compound	symmetry	system	functional	remark	result	observed
Cu5Zn	No. 12	-	DFT-r2SCAN	-	E above hull 1 meV per atom; cohesive energy per atom 3.54 eV per atom; electronic density of states at the Fermi level N(EF) 0.28 per eV per atom; band-structure Sommerfeld coefficient γ_band 4.02 mJ/(mol K²); crystallographic density Dx 9.02 g/cm3	-
SrRhAgAs	No. 129	-	DFT-r2SCAN	-	E above hull 109 meV per atom; cohesive energy per atom 3.88 eV per atom; electronic density of states at the Fermi level N(EF) 0.33 per eV per atom; band-structure Sommerfeld coefficient γ_band 3.12 mJ/(mol K²); crystallographic density Dx 6.91 g/cm3	-
ZrMnIr	No. 74	-	DFT-r2SCAN	-	E above hull 0.0 meV per atom; cohesive energy per atom 6.05 eV per atom; electronic density of states at the Fermi level N(EF) 0.63 per eV per atom; band-structure Sommerfeld coefficient γ_band 4.47 mJ/(mol K²); crystallographic density Dx 11.49 g/cm3; formation energy per atom including spin-orbit coupling -0.713 eV per atom	-
Li4Yb3Si2N6	C2/m	-	DFT-r2SCAN	-	E above hull 101 meV per atom; cohesive energy per atom 4.48 eV per atom; electronic density of states at the Fermi level N(EF) 0.09 per eV per atom; band-structure Sommerfeld coefficient γ_band 3.1 mJ/(mol K²); crystallographic density Dx 6.86 g/cm3; formation energy per atom including spin-orbit coupling -1.111 eV per atom	-
Ta0.68B0.32 amorphous alloy	-	-	DFT-r2SCAN	a learned potential made the glass	density of states N(EF) 0.52 per eV per atom; noninteracting Sommerfeld coefficient 1.4 ×10⁻⁴ k_B/K per atom	-
Ni4Au3	No. 139	-	PBEsol+DMFT	-	γ 84.56 mJ/(mol K²)	-
Ru4Ga3B2	No. 123	-	DFT-r2SCAN	-	E above hull 66 meV per atom; cohesive energy per atom 5.44 eV per atom; electronic density of states at the Fermi level N(EF) 0.26 per eV per atom; band-structure Sommerfeld coefficient γ_band 5.49 mJ/(mol K²); crystallographic density Dx 9.88 g/cm3	-
Pt2Si3	No. 194	-	DFT-r2SCAN	-	E above hull 17 meV per atom; cohesive energy per atom 5.61 eV per atom; electronic density of states at the Fermi level N(EF) 0.24 per eV per atom; band-structure Sommerfeld coefficient γ_band 2.85 mJ/(mol K²); crystallographic density Dx 9.91 g/cm3; formation energy per atom including spin-orbit coupling -0.528 eV per atom	-
Ta5VPtSb	Pmm2	-	PBEsol+DMFT	-	γ 43.304 mJ/(mol K²)	-
FeCo	No. 227	-	DFT-r2SCAN	-	heat capacity at 50 K and constant volume 5.2 J/(mol K); heat capacity at 100 K and constant volume 22.6 J/(mol K); heat capacity at 200 K and constant volume 40.0 J/(mol K); heat capacity at 298 K and constant volume 45.0 J/(mol K); heat capacity at 600 K and constant volume 48.6 J/(mol K); heat capacity at 1000 K and constant volume 49.4 J/(mol K)	-
Ba4Nb2O9	No. 176	-	DFT-r2SCAN	-	lattice vibrational entropy at 50 K 54 J/(mol K); lattice vibrational entropy at 100 K 142 J/(mol K); lattice vibrational entropy at 200 K 296 J/(mol K); lattice vibrational entropy at 298 K 410 J/(mol K); lattice vibrational entropy at 600 K 645 J/(mol K); lattice vibrational entropy at 1000 K 830 J/(mol K)	-
WC-type MoN	-	-	PBEsol+DMFT	-	γ 3.012 mJ/(mol K²)	-
Ca2PdZn3	R-3m	-	DFT-r2SCAN	-	E above hull 36 meV per atom; cohesive energy per atom 2.56 eV per atom; electronic density of states at the Fermi level N(EF) 0.55 per eV per atom; band-structure Sommerfeld coefficient γ_band 7.80 mJ/(mol K²); crystallographic density Dx 5.54 g/cm3	-
RbCl	No. 160	-	PET-OMAD-S (machine-learned potential)	-	lowest zone-center optical phonon frequency (negative if imaginary) 58.25 cm-1; average linear thermal expansion coefficient at 300 K 36.59 ×10⁻⁶ K⁻¹; linear thermal expansion coefficient perpendicular to the c axis at 300 K 24.46 ×10⁻⁶ K⁻¹; linear thermal expansion coefficient parallel to the c axis at 300 K 60.85 ×10⁻⁶ K⁻¹; Grüneisen coefficient at a temperature of 300 K 1.460; Cp(300 K) 51.38 J/(mol K)	RbCl (Fm-3m): linear thermal expansion coefficient = 36 10⁻⁶/K (293 K), linear thermal expansion coefficient = 38.13 10⁻⁶/K (powder, 293 to 463 K, X-ray diffraction), heat capacity = 52.4 J/(mol K) (298.15 K, evaluated compilation); RbCl (NaCl type, Fm-3m): linear thermal expansion coefficient = 36 10⁻⁶/K; RbCl (rock salt, Fm-3m): Grüneisen parameter = 1.609 (295 K)
FeNi	Pmma	-	DFT-r2SCAN	-	E above hull 40 meV per atom; cohesive energy per atom 4.72 eV per atom; electronic density of states at the Fermi level N(EF) 0.51 per eV per atom; band-structure Sommerfeld coefficient γ_band 2.42 mJ/(mol K²); crystallographic density Dx 8.45 g/cm3	FeNi (tetrataenite, P4/mmm): density = 8.28 g/cm³
RuVO3	No. 148	-	PBEsol+DMFT	-	γ 21.005 mJ/(mol K²)	-
CrB-type HfNi	-	-	PET-OMAD-S (machine-learned potential)	-	lowest zone-center optical phonon frequency (negative if imaginary) 99.45 cm-1; average linear thermal expansion coefficient at 300 K 9.560 ×10⁻⁶ K⁻¹; Grüneisen coefficient at a temperature of 300 K 1.656; Cp(300 K) 48.50 J/(mol K); 298.15 K entropy 73.92 J/(mol K)	-
Ba2TeS	No. 194	-	r²SCAN+rVV10	-	heat capacity at 50 K and constant volume 52.4 J/(mol K); heat capacity at 100 K and constant volume 81.6 J/(mol K); heat capacity at 200 K and constant volume 94.4 J/(mol K); heat capacity at 298 K and constant volume 97.2 J/(mol K); heat capacity at 600 K and constant volume 99.2 J/(mol K); heat capacity at 1000 K and constant volume 99.6 J/(mol K)	-
MoRuNi	No. 11	(010)-oriented surface, film thickness 4.2 Å	PBEsol+DMFT	-	γ 11.826 mJ/(mol K²)	-
HgAlInSe4	I-4	-	PET-OMAD-S (machine-learned potential)	-	average linear thermal expansion coefficient at 300 K 7.187 ×10⁻⁶ K⁻¹; Grüneisen coefficient at a temperature of 300 K 0.461; Cp(300 K) 165.27 J/(mol K); 298.15 K entropy 282.59 J/(mol K)	-
Ge8Te7Se	No. 160	-	r²SCAN+rVV10	-	heat capacity at 50 K and constant volume 202 J/(mol K); heat capacity at 100 K and constant volume 323 J/(mol K); heat capacity at 200 K and constant volume 378 J/(mol K); heat capacity at 298 K and constant volume 389 J/(mol K); heat capacity at 600 K and constant volume 397 J/(mol K); heat capacity at 1000 K and constant volume 398 J/(mol K)	-
IrCo2AlGa2	No. 107	-	PBEsol+DMFT	-	γ 11.796 mJ/(mol K²)	-
amorphous B27N27H24Si22 at 2.616 g/cm³	-	-	r²SCAN+rVV10	a learned potential made the glass; the glass is under strong stress	vibrational entropy at 300 K 0.954 k_B per atom; zero-point vibrational energy (ZPVE) 154 meV per atom	-
CdCN2	No. 166	-	first-order quasi-harmonic phonons in HSE06 (with r²SCAN's k-mesh correction)	-	Reuss bound on the bulk modulus at 300 K calculated with the HSE06 hybrid functional 82.3 GPa; mean αL (HSE06, 300–1000 K) 13.3 ×10⁻⁶ K⁻¹; average linear thermal expansion coefficient at 300 K (HSE06) 12.4 ×10⁻⁶ K⁻¹; average Grüneisen parameter at 300 K (HSE06) 1.48; HSE06 isobaric heat capacity at 300 K 70.4 J/(mol K); thermal pressure coefficient γV at 300 K calculated with HSE06 3.15 MPa/K	-